crystal	space group	system	functional	remark	result	lab value
La2Ni3P4	P-4m2	-	HSE	-	calculated bandgap 0.00 eV	-
Sc5Zr5As6	Amm2	-	r²SCAN	-	number of electrons in occupied 4p states per As atom 3.8; centroid of the occupied As 4p PDOS (E_F = 0) -3.93 eV	-
CuPd2PtO6	Cmmm	-	r²SCAN	-	rigidity modulus 49.7 GPa; Young's modulus 138 GPa; Poisson's ratio 0.39; mass per unit volume 8.55 g cm⁻³; modulus of hydrostatic compression 199 GPa; A_U 6.6	-
H-type La2Si2O7	P-1	+0.8% uniaxial strain along [010]	GGA-PBEsol	-	strain energy per atom 0.368 meV/atom; applied uniaxial stress (σ > 0 for tension) 1.127 GPa	-
W2BeB	Amm2	-	r²SCAN	-	electric field gradient V_zz at Be 0.07 ×10²¹ V/m²; η of the EFG at Be 0.43; absolute value of the nuclear quadrupole coupling constant of beryllium 0.094 MHz; position of the highest-frequency peak in the beryllium NQR spectrum 0.048 MHz; electric field gradient V_zz at B 0.08 ×10²¹ V/m²; η of the EFG at B 0.44	-
FePt4	I4/m	-	r²SCAN	-	1/α at 30.4 nm (TDDFT) 9.6 nm; 1/α at 58.4 nm (TDDFT) 4.1 nm; R(30.4 nm) from TDDFT 2.89 %; R(58.4 nm) from TDDFT 23.4 %	-
hcp elemental barium	-	started as hcp	DFT-LDA	doubtful	Fermi velocity averaged over the Fermi surface 2.804 10⁵ m/s	-
CoB2O4 (cobalt metaborate)	C2/c	at 600 K	r2SCAN+U	-	κ_L,a 5.9 W m-1 K-1; b-direction phonon thermal conductivity k_ph 7.3 W m-1 K-1; κ_ph ∥ c 11 W m-1 K-1	-
Sr8Rh3NbO16	I-42m	-	r²SCAN	-	total magnetic moment per atom 0.07 μB/atom	-
HfTi6Sn4(10-11) surface	R-3m	outermost layer half a plane of Hf, subsurface TiSn	r²SCAN	-	surface relaxation Δz of the outer Hf atoms (relative to the slab center, outward positive) -0.72 angstrom	-
Ruddlesden-Popper Sr3Fe2O6(103) surface	-	outermost layer Sr, subsurface 2 O	r2SCAN+U	-	calculated electronic band gap of the surface 2.31 eV	-
BaCu2Au3	P6/mmm	-	r²SCAN	-	density of states at the Fermi level 0.44 per eV per atom	-
HfTaSe4	C2/m	-	r2SCAN+rVV10	-	Hf 5d PDOS at E_F (states/eV/Hf atom) 0.40; Ta 5d PDOS at E_F (states/eV/Ta atom) 1.03; Se 4p PDOS at E_F (states/eV/Se atom) 0.12	-
Ru3Ge2	P21/m	-	r²SCAN	-	total magnetic moment per atom 0.00 μB/atom	-
Zr4Nb4Al3Ga	Amm2	-	HSE	-	D(E) averaged from about 0.4 eV below to about 0.4 eV above E_F 0.659 states/eV per atom	-
Cd2SnSiP4	I-4	vacancy on the Sn sublattice (V_{Sn})	HSE	further charges may be stable	(2+/+) double donor level above the valence band 0.81 eV; (2+/+) double donor level below the conduction band 1.14 eV; (+/0) donor level above the valence band 0.87 eV; (+/0) donor level below the conduction band 1.09 eV; (0/4-) transition level above the valence band 1.74 eV; (0/4-) transition level below the conduction band 0.21 eV	-
Ru2Pt3	R-3m	-	r²SCAN	-	η of the EFG at Ru 0.00	-
Mn3CdGe2	P6/mmm	-	r²SCAN	doubtful	heat of formation -0.01 eV per atom	-
Rb3LaPu2S6	C2/m	-	r2SCAN+rVV10	-	magnitude of m_s(Pu) with SOC 4.56 μ_B; net spin moment μ_S from a spin-orbit calculation 9.69 μB per formula unit	-
Fr3TcO3	P21/m	-	r2SCAN+rVV10	-	Néel transition temperature 3.7 K; mean-field critical temperature 5.9 K; Weiss constant θ 1.7 K; bandwidth of the spin-wave dispersion 2.3 meV; spin-wave velocity along the fastest direction 0.69 km/s; minimum spin-wave velocity 0.23 km/s	-
CdAlAsSe	R3m	at 600 K	r2SCAN+rVV10	-	lattice thermal conductivity along the a axis within a single 100 nm grain 3.8 W m-1 K-1; lattice thermal conductivity κ_L of an individual 100 nm crystallite along the b axis 3.8 W m-1 K-1; single-grain lattice thermal conductivity κ_l (c axis, 100 nm grain) 2.1 W m-1 K-1	-
1T-germanium(II) iodide	-	on the r2SCAN+rVV10 structure	PBE0	-	calculated bandgap 3.22 eV	band gap 2.59 eV (optical measurement)
HgZn4STe4	Cm	-	r2SCAN0	-	calculated bandgap 1.48 eV	-
La3Pt2In3	P-62m	-	r²SCAN	-	real part of the dielectric constant at a wavelength of 633 nm -7.3; imaginary relative permittivity (2nk) at 633 nm 14	-